Within r2SCAN+rVV10, Ba8NiPd2 in #12 is found to have a volume magnetization μ_0M of 0.009 T and a spin polarisation P(E_F) of -1 %.
Within r2SCAN, As2Ge3Ti6 in #72 is found to have a K_0 of 140 GPa.
Within SevenNet-0+D3(BJ) (machine-learned potential), C4CaS4 in #141 is found to have a min. optical phonon freq. at Γ (imag. as negative) of -62.27 cm⁻¹.
Within r2SCAN+rVV10, Cd3PI2Br in Pm is found to have a V_zz at the P nucleus of 1.14 ×10²¹ V/m², an electric field gradient asymmetry η at the phosphorus nucleus of 0.35, a V_zz at the Br nucleus of -17.5 ×10²¹ V/m², an electric field gradient asymmetry η at the bromine nucleus of 0.11, an unsigned quadrupole coupling constant (QCC) of Br of 131 MHz and a highest ν_NQR(Br) of 65.6 MHz.
monoclinic ScAl3N4 (010) [wurtzite (11-20)] with a hexagonal Ru (10-11) overlayer was studied in r2SCAN+rVV10, where its shortest film–substrate distance equals 2.11 Å and its interface dipole Δ equals 1.53 eV.
Within r2SCAN+U, KMo5O13 in #4 is found to have a V_zz at the K nucleus of -3.23 ×10²¹ V/m², an electric field gradient asymmetry η at the potassium nucleus of 0.39, an unsigned quadrupole coupling constant (QCC) of K of 4.72 MHz and a highest ν_NQR(K) of 2.42 MHz.
Within r2SCAN+rVV10, As2OSr4 in #139 is found to have a high-frequency edge of the phonon DOS of 459 cm⁻¹, a highest zone-centre LO frequency of 404 cm⁻¹, a first moment of the normalized phonon density of states of 142 cm⁻¹, a Debye temperature from the first moment of the phonon density of states of 273 K, a maximum phonon gap width Δω_max of 115 cm⁻¹ and a ZPE of 26.5 meV per atom.
Within r2SCAN, Dion–Jacobson Ba2CsNb3O10 is found to have a V/N of 15.6 A^3/atom. As measured, Ba2CsNb3O10 (P4/mmm) has a volume of 15.40 Å³/atom (diffraction).
Within r2SCAN + SOC, Cu3TaSe2S2 in Cmm2 is found to have an intrinsic Seebeck coefficient at 900 K of 147 μV/K.
Within r2SCAN, CuPdRhSe4 in #74 is found to have a mean Bader atomic volume of copper of 15.7 Å3, a mean Bader atomic volume of palladium of 15.5 Å3, a mean Bader atomic volume of rhodium of 15.2 Å3 and a mean Bader atomic volume of selenium of 23.4 Å3.
FePtRh2 in #119 was studied in r2SCAN, where its ε_2^inter(0.5 eV) equals 96, its ε_2^inter(0.75 eV) equals 83, its ε_2^inter(1 eV) equals 64, its ε_2^inter(1.25 eV) equals 51, its ε_2^inter(1.5 eV) equals 55 and its ε_2^inter(2 eV) equals 43.
Within r2SCAN+rVV10, SrCd2Sb2 in P-3m1 is found to have a calculated minimum direct energy gap of 0.43 eV.
Within r2SCAN with HSE06 band edges, Li_Cd in Cd2GeP4Si in #82 (growth environment most conducive to this defect, lattice site 2c (0, 0.5, 0.25)) is found to have a formation energy (E_F = E_g/2) of 0.15 eV.
Au4SbY in #216 was studied in r2SCAN, where its V/N equals 20.8 A^3/atom.
Within r2SCAN, Au3GaBi2 in Imm2 is found to have a DOS at the Fermi level of 0.38 per eV per atom.
CrNa2S6Sb2 in #12 was studied in r2SCAN, where its Fermi-level DOS projected onto Cr 3d orbitals (per eV per Cr atom) equals 0.21, its Fermi-level DOS projected onto Sb 5s orbitals (per eV per Sb atom) equals 0.33, its Fermi-level DOS projected onto Sb 5p orbitals (per eV per Sb atom) equals 0.022 and its Fermi-level DOS projected onto S 3p orbitals (per eV per S atom) equals 0.38.
Au4Ga2Mg3 in #12 was studied in r2SCAN, where its resistivity × MFP, worst axis equals 15.3 ×10⁻¹⁶ Ω m².
Ti_Sn in stannite Cu2HgS4Sn (site fraction 1/4) was studied in r2SCAN, where its substitution energy equals -2.64 eV.
Within r2SCAN+rVV10, Ge-Sb-S-Se glass (25 at.% Sb, 24 at.% S and 24 at.% Se, balance Ge) (remark: a learned potential made the glass) is found to have an average Born effective charge of Ge of 2.21 e, an average Born effective charge of S of -2.11 e, an average Born effective charge of Sb of 1.41 e and an average Born effective charge of Se of -1.82 e.
PtLi7 in Fm-3m (+1% biaxial strain in the (001) plane) was studied in HSE06, where its calculated bandgap equals 0.00 eV.
Within r2SCAN+U+rVV10, Br6CdMn2 in #162 is found to have a calculated monolayer band gap of 3.59 eV and a calculated smallest monolayer direct gap within a single spin channel of 3.80 eV.
LaO6RuSrZn in #7 was studied in r2SCAN and HSE06, where its ion-clamped dielectric constant equals 5.31, its lattice contribution to the static dielectric constant equals 20.3, its real part of the refractive index equals 2.31, its Δn equals 0.024, its R (below E_g) equals 0.156 and its α_el equals 17.4 Å³ per formula unit.
Within r2SCAN+rVV10, K2NpS6U2 in #12 is found to have an absolute local spin moment on U including SOC of 2.15 Bohr magnetons, an absolute local spin moment on Np including SOC of 3.43 Bohr magnetons and a total spin magnetic moment with spin-orbit coupling of 8.63 μB per formula unit.
Within r2SCAN, BaSrO4 in Pmmm (1 + 1 superlattice) is found to have a V/N of 16.9 A^3/atom.